First-principles data

[DFT (PBEsol)] CoGa2 (P4/mmm, no. 123) (remark: without LO-TO splitting): highest Γ-point phonon frequency = 297 cm⁻¹
[DFT (PBEsol)] Ga4AlP2As3 (R3m, no. 160), +3% biaxial strain in the (0001) plane, other dimensions held (remark: without LO-TO splitting): highest Γ-point phonon frequency = 380 cm⁻¹
[r2SCAN+D3(BJ)] Cs2HfCl4Br2 (C2/m, no. 12) (remark: without LO-TO splitting): highest Γ-point phonon frequency = 311 cm⁻¹
[HSE06 hybrid DFT] ScGaN2 (Cm, no. 8), -2% uniaxial strain along [010] (remark: without LO-TO splitting): highest Γ-point phonon frequency = 715 cm⁻¹
[r2SCAN meta-GGA] Co2Al2SiGe (Imma, no. 74) (remark: without LO-TO splitting): highest Γ-point phonon frequency = 423 cm⁻¹
[DFT (PBEsol)] W (Pm-3n), -2.4% biaxial strain in the (110) plane (remark: without LO-TO splitting): highest Γ-point phonon frequency = 280 cm⁻¹
[r2SCAN meta-GGA] K2PbTiTe4 (P2/m) (remark: without LO-TO splitting): highest Γ-point phonon frequency = 187 cm⁻¹
[r2SCAN meta-GGA] Mg2PbSnS4 (P2/m, no. 10) (remark: without LO-TO splitting): highest Γ-point phonon frequency = 273 cm⁻¹
[DFT-LDA] TiMnRhSi (F-43m, no. 216) (remark: without LO-TO splitting): highest Γ-point phonon frequency = 317 cm⁻¹
[r2SCAN meta-GGA] Cu2HfS3 (P2_1/m, no. 11) (remark: without LO-TO splitting): highest Γ-point phonon frequency = 398 cm⁻¹
[DFT (PBEsol)] Na2TeO4 (I-42m, no. 121) (remark: without LO-TO splitting): highest Γ-point phonon frequency = 773 cm⁻¹
[r2SCAN meta-GGA] La3YO6 (Ia-3) (remark: without LO-TO splitting): highest Γ-point phonon frequency = 532 cm⁻¹
[r2SCAN meta-GGA] Sr2As6O11 (P1, no. 1) (remark: without LO-TO splitting): highest Γ-point phonon frequency = 858 cm⁻¹
[vdW-DF2] chalcopyrite ZnSnAs2 (I-42d, no. 122), -0.8% uniaxial strain along [001] (remark: without LO-TO splitting): highest Γ-point phonon frequency = 199 cm⁻¹
[r2SCAN meta-GGA] Gd3Sb5O12 (I-43m, no. 217) (remark: without LO-TO splitting): highest Γ-point phonon frequency = 680 cm⁻¹
[PET-MAD-S 1.6 (machine-learned potential)] BaCa2Zn2Ga2 (R-3m, no. 166) (remark: without LO-TO splitting): highest Γ-point phonon frequency = 200 cm⁻¹
[HSE06+D3] Mg2Al2S2Se3 (P-3m1, no. 164), -1.5% uniaxial strain along [1-100] (remark: without LO-TO splitting): highest Γ-point phonon frequency = 585 cm⁻¹
[r2SCAN meta-GGA] InGa2Sb3 (Pmm2, no. 25) (remark: without LO-TO splitting): highest Γ-point phonon frequency = 217 cm⁻¹
[HSE06 hybrid DFT] RhCuAl4 (P4/mcc, no. 124) (remark: without LO-TO splitting): highest Γ-point phonon frequency = 367 cm⁻¹
[MACE-MPA-0 (machine-learned potential)] Cs2SCl4IBr (I4mm, no. 107) (remark: without LO-TO splitting): highest Γ-point phonon frequency = 294 cm⁻¹
[r2SCAN meta-GGA] Na2BeSe2 (Ibam) (remark: without LO-TO splitting): highest Γ-point phonon frequency = 501 cm⁻¹
[MACE-MPA-0 (machine-learned potential)] NaLiSe (Cmme, no. 67) (remark: without LO-TO splitting): highest Γ-point phonon frequency = 509 cm⁻¹
[r2SCAN meta-GGA] TiPdNiIn (F-43m, no. 216) (remark: without LO-TO splitting): highest Γ-point phonon frequency = 203 cm⁻¹
[r2SCAN+U] MnZr2TaO8 (C2/m, no. 12) (remark: without LO-TO splitting): highest Γ-point phonon frequency = 848 cm⁻¹
[r2SCAN+rVV10] BaAu2SnS4 (I222) (remark: without LO-TO splitting): highest Γ-point phonon frequency = 343 cm⁻¹
[r2SCAN+rVV10] Cu2WSe4 (P-42m, no. 111) (remark: without LO-TO splitting): highest Γ-point phonon frequency = 306 cm⁻¹
[r2SCAN meta-GGA] LuPt (Cmcm, no. 63) (remark: without LO-TO splitting): highest Γ-point phonon frequency = 136 cm⁻¹
[SevenNet-0 (machine-learned potential)] Ag2CdVTe4 (I-42m), -1.5% uniaxial strain along [001], other dimensions held (remark: without LO-TO splitting): highest Γ-point phonon frequency = 202 cm⁻¹
[vdW-DF2] Mg3GaC (Pm-3m, no. 221) (remark: without LO-TO splitting): highest Γ-point phonon frequency = 511 cm⁻¹
[r2SCAN+U] Mg2NiNb2O8 (C2/c) (remark: without LO-TO splitting): highest Γ-point phonon frequency = 860 cm⁻¹
[PET-OMAD-S (machine-learned potential)] wurtzite BP (P63mc), +0.75% biaxial strain in the (11-20) plane (remark: without LO-TO splitting): highest Γ-point phonon frequency = 783 cm⁻¹; vs measured: unstrained BP (zinc blende, F-43m): highest zone-centre phonon 794 cm⁻¹ (300 K, Raman scattering)
[rVV10] C10H20N6NiO8S2 (P-1, no. 2), at 1 GPa (remark: without LO-TO splitting): highest Γ-point phonon frequency = 3218 cm⁻¹